First-principles data

In the lab, VCaO3 (perovskite type, Pnma) shows a density of 4.291 g/cm³ (X-ray cell volume). Calculations on VCaO3 in Cmcm, orthorhombic with r2SCAN yield a crystallographic density D_x of 2.769 g/cm3, an average nearest-neighbor distance ⟨d_NN⟩ of 1.887 Å, an a of 5.485 Å, a unit cell dimension b of 11.40 Å, a cell length c of 5.334 Å and an average distance from the Ca site to the atoms in its nearest-neighbour shell of 2.239 Å.
With a dielectric-dependent hybrid + SOC, we obtain for the junction between PbHf0.75Sn0.25O3 and BiIn0.25Lu0.75O3, (001) orientation, at the in-plane lattice constant of SrSnO3 (remark: this method failed a lab check: barrier for electrons) a conduction band discontinuity ΔE_c (positive if higher in the second layer) of 0.784 eV.
With r2SCAN, we obtain for MnRuIrGe in F-43m a slope of ln(magnetic moment) vs. ln(volume) of 0.43 and a hydrostatic bulk modulus of 238 GPa.
Calculations on a statistically disordered mixed crystal of Bi2Fe3.5Al0.5O9 in Pbam, orthorhombic with r2SCAN+U yield a site-averaged size of the atomic-sphere spin moment on iron of 3.82 Bohr magnetons and a site-averaged size of the atomic-sphere spin moment on oxygen of 0.06 Bohr magnetons.
Experiment gives KHF2 (I4/mcm) a volume of 13.68 Å³/atom (diffraction). With r2SCAN, we obtain for alpha-KHF2 in I4/mcm, tetragonal a volume of 13.2 Å³ per atom.
Calculations on Mn8CrVHf6 in I4/mmm, tetragonal (on the lattice of Ti6VCrMn8) with PBEsol+DMFT yield a maximum dynamically screened moment of a d shell in the paramagnetic state of 0.284 Bohr magnetons, a highest instantaneous on-site magnetic moment of the d electrons of 1.947 Bohr magnetons and a quasi-particle mass in units of the bare band mass of 1.311.
With r2SCAN, we obtain for In3Y5 in P6_3/mcm, hexagonal a volume of 29.4 Å³ per atom.
Calculations on CuNiAl in Imma, orthorhombic with PET-OMat-S (machine-learned potential) (remark: without LO-TO splitting) yield an ω_max(Γ) of 409 cm⁻¹.
Calculations on CrScS3 in R-3, rhombohedral with r2SCAN yield a density of states effective mass for electrons of 2.4 mₑ, a CB effective density of states at 300 K of 9.3e+19 cm^-3, an energy of the next same-spin conduction band above the lowest conduction band of 0.02 eV, a spin splitting between the conduction band edges of 0.45 eV, a hole effective mass of 1.3 mₑ and a m_h* (DOS) of 3.4 mₑ.
Calculations on C4H4O4Pb in P2_1/c, monoclinic with r2SCAN+rVV10 yield an E_form of -0.79 eV atom⁻¹.
Calculations on BaAgP(0001) grown on GeSe(100) with r2SCAN+rVV10 yield an interfacial work of separation of 0.63 J/m^2 and a shortest interfacial contact distance of 3.46 Å.
Calculations on n-type carriers in Sn3Ca2O8 in C2/m, monoclinic with HSE06 + SOC yield a Seebeck coefficient S at T = 900 K and doping concentration 1e+18 cm⁻³ of -511 μV K⁻¹, a Seebeck coefficient S at T = 900 K and doping concentration 1e+19 cm⁻³ of -315 μV K⁻¹ and a Seebeck coefficient S at T = 900 K and doping concentration 1e+20 cm⁻³ of -137 μV K⁻¹.
Calculations on VTaAg6S8 in P-4m2, tetragonal with r2SCAN+rVV10 yield an rms thermal displacement of S atoms parallel to c at 298 K of 0.149 Å and an rms vibrational amplitude of sulfur in a direction perpendicular to c at 298 K of 0.150 Å.
With r2SCAN, we obtain for Cr5Ge3 in I4/mcm, tetragonal an rms thermal displacement of Cr atoms parallel to c at 298 K of 0.104 Å, an rms vibrational amplitude of chromium in a direction perpendicular to c at 298 K of 0.087 Å, an rms thermal displacement of Ge atoms parallel to c at 298 K of 0.090 Å and an rms vibrational amplitude of germanium in a direction perpendicular to c at 298 K of 0.082 Å.
Calculations on Ga2IrEu in Cmcm, orthorhombic with r2SCAN yield a volume magnetization μ_0M of 1.01 T and a degree of spin polarisation at the Fermi energy of 46 %.
With r2SCAN, we obtain for Sr2GaGeN in P21/m a highest polar LO phonon frequency of 666 cm⁻¹.
Calculations on PdRh3La2NaGe3 in P-4m2, tetragonal with r2SCAN yield a total magnetic moment per atom of 0.00 Bohr magnetons per atom.
Calculations on the point defect Mg_In in RhInSr3O6 in R-3c, rhombohedral with r2SCAN with HSE06 band edges (remark: further charges may be stable) yield a zero-phonon line for electron capture in charge state 0 of 2.36 eV, a relaxation energy for electron capture in charge state 0 of 0.69 eV, a ⟨ħω⟩ (e⁻ capture, initial q = 0) of 62 meV, a S (Huang–Rhys, lower bound) for e⁻ capture at q = 0 of 11.1, a configuration-coordinate crossing-point barrier for electron capture by the 0 charge state of 1.01 eV and a PL peak position for radiative electron capture by the 0 charge state of 1.67 eV.
With r2SCAN, we obtain for Y2Co3NiGe4 in P-4m2 an Y 4d projected DOS at the Fermi level (states/eV per Y atom) of 0.62, a Co 3d projected DOS at the Fermi level (states/eV per Co atom) of 0.98, a Ni 3d projected DOS at the Fermi level (states/eV per Ni atom) of 0.39, a Ge 4s projected DOS at the Fermi level (states/eV per Ge atom) of 0.042 and a Ge 4p projected DOS at the Fermi level (states/eV per Ge atom) of 0.32.
Calculations on a nearest-neighbor C_N–C_N pair in wurtzite AlN in P6_3mc, hexagonal with HSE06 (remark: C_N–C_N(+4) may not be converged) yield an E_b (C_N^{•} + C_N^{•••} → (C_N-C_N)^{••••}, energy cost of separating the pair) of 3.64 eV.
Calculations on Li6HfTi2N6 in P-3 with r2SCAN yield a cohesive energy with SOC of 4.83 eV atom⁻¹.
Calculations on In16Sc15YS48 in P1, triclinic with HSE06+D3 yield a crystallographic density D_x of 3.82 g/cm3 and an energy above the convex hull of competing phases of 54 meV/atom.
In the lab, NiFe2 (alloy, Fm-3m) shows a Debye temperature of 372.7 K (from elastic constants, from ultrasonic elastic constants at 298 K). With r2SCAN, we obtain for NiFe2 in Pnma, orthorhombic (remark: metallic, and in good metals electrons carry most of the heat) a ratio of bulk to shear moduli (K/G) of 4.49, a speed of longitudinal sound waves of 5.39 km s⁻¹, a speed of sound (transverse waves) of 2.23 km s⁻¹, an average sound speed v_avg of 2.53 km s⁻¹, a Debye temperature θ_D of 334 K and a minimum lattice thermal conductivity of 1.1 W/(m K).
With r2SCAN, we obtain for FeNi6Zn5 in Cmmm a Fe 3d projected DOS at the Fermi level (states/eV per Fe atom) of 0.67, a Ni 3d projected DOS at the Fermi level (states/eV per Ni atom) of 0.35 and a Zn 3d projected DOS at the Fermi level (states/eV per Zn atom) of 0.010.
Calculations on Nb2SN in P6_3/mmc, hexagonal with PBEsol yield a volume of 13.2 Å³ per atom.
Calculations on MoRh2Pt4 in C2/m with r2SCAN yield an unscreened Drude ħω_p of 4.34 eV, a minimum unscreened ħω_p over polarizations of 4.06 eV, a LSPR quality factor −ε′/ε″ (λ = 633 nm) of 0.53, a percentage of solar radiation absorbed by an opaque slab of 25 %, a light transmittance τ_v of a 10 nm layer of 9 % and a hyperbolic window width of 0.00 eV.
Experiment gives PdO2 (rutile, P42/mnm) a density of 7.44 g/cm³ (powder, pycnometric). With r2SCAN+rVV10, we obtain for PdO2 in P-3m1, trigonal a crystallographic density D_x of 6.89 g/cm3, an energy above the convex hull of competing phases of 32 meV/atom and a cohesive energy E_c of 3.85 eV atom⁻¹.
Calculations on Mo4Li3O5N3 in Cm, monoclinic with r2SCANh yield a computed band gap E_g of 0.00 eV.
With PBEsol, we obtain for Pd2C in I4/mcm, tetragonal an electronic density of states near the Fermi level (within about 0.2 eV) of 0.534 states/eV per atom.
Calculations on Dy3Si3O10F in P2_1/c, monoclinic with r2SCAN shifted to the HSE06 gap yield a refractive index n (λ → ∞) of 1.72, a clamped-ion dielectric permittivity ε(∞) of 2.96, a refractive index at 589 nm of 1.74, a long-wavelength refractive-index anisotropy of 0.032, a birefringence Δn at 589 nm of 0.034 and an Abbe value of 69.
With r2SCAN, we obtain for SnPt2LaSi in P4/nmm, tetragonal a principal EFG component V_zz at the La site of 7.64 ×10²¹ V/m², an EFG asymmetry parameter η at the La site of 0.00, a size of the La NMR quadrupolar coupling C_Q of 38.1 MHz, a highest nuclear quadrupole resonance frequency of lanthanum of 8.16 MHz, a principal EFG component V_zz at the Sn site of -13.3 ×10²¹ V/m² and an EFG asymmetry parameter η at the Sn site of 0.00.
Calculations on AuCoSrP in P4/nmm, tetragonal with r2SCAN yield a volume of 19.8 Å³ per atom.